Calculated properties

Calculations on Mg3Au [P6_3/mmc, #194] with r2SCAN yield an E_compound − E_competing phases of 16 meV/atom and a cohesive energy of 2.56 eV/atom.
With r2SCAN, we obtain for RbCdInF6 [Ima2] an average volume per atom of 20 Å3/atom.
Calculations on Li2IrPt [Imm2, #44] (wavelength: 633, thickness: 10) with r²SCAN, for the best-conducting or the mean polarisation yield a ħω_p of the lowest plasmon (most conductive polarisation or polarisation average) of 13.18 eV.
Calculations on HfRe2B2C [P4/mmm, #123] with r2SCAN yield a D_calc of 13.61 g/cm^3, an E_compound − E_competing phases of 575 meV/atom, a cohesive energy of 6.94 eV/atom and an electronic density of states at the Fermi level N(E_F) of 0.34 per eV per atom.
With r2SCAN, we obtain for ZnSc2O4 [R3m, #160] a D_calc of 4.24 g/cm^3.
With r2SCAN, we obtain for NaSbF6 [R-3, #148] a D_calc of 3.55 g/cm^3 and an E_compound − E_competing phases of -197 meV/atom.
Calculations on Zn2NCl [R-3m] with r2SCAN yield a D_calc of 5.57 g/cm^3, an E_compound − E_competing phases of 266 meV/atom and a cohesive energy of 2.64 eV/atom.
Calculations on tetragonal PbTiO3 [P4mm] with LDA yield an average volume per atom of 12 Å3/atom. When PbTiO3 (P4mm) is measured, the volume is 12.67 Å³/atom (158 K, diffraction).
With r2SCAN, we obtain for ordered Hf0.5Zr0.5Al2 [P-3m1, #164] a D_calc of 6.03 g/cm^3, an E_compound − E_competing phases of 1 meV/atom, a cohesive energy of 4.96 eV/atom and an electronic density of states at the Fermi level N(E_F) of 0.30 per eV per atom.
Calculations on B4 ZnO (+2.25% (0001) biaxial strain) with PBE0@PBE yield a calculated direct gap E_g,dir of 3.321 eV. Experimentally, unstrained ZnO (wurtzite, P63mc) has a band gap of 3.4 eV (300 K).
With r2SCAN, we obtain for HfPd3 [Pm-3m, #221] a D_calc of 13.10 g/cm^3, a cohesive energy of 5.53 eV/atom and an electronic density of states at the Fermi level N(E_F) of 0.128 per eV per atom.
With r²SCAN+rVV10, we obtain for PbZn2S3 [Pmn2_1, #31] an average volume per atom of 22 Å3/atom.